DFT results

With r²SCAN+rVV10 shifted to the HSE06 gap, we obtain for Sr2GaSbTe5 [Cmc21] a n (E ∥ a, λ = 589 nm) of 5.18, a nb(589 nm) of 3.75 and a refractive index along the c axis at 589 nm of 4.25. As measured, PbO (P4/nmm) has a refractive index of 2.665 (at 671 nm, in the basal plane). As measured, PbO (litharge, P4/nmm) has a refractive index of 2.535 (at 589 nm, along c). Calculations on lead(II) oxide (PbO) [Aem2] with r²SCAN+rVV10 shifted to the HSE06 gap yield a n (E ∥ a, λ = 589 nm) of 2.63, a nb(589 nm) of 2.87 and a refractive index along the c axis at 589 nm of 2.79.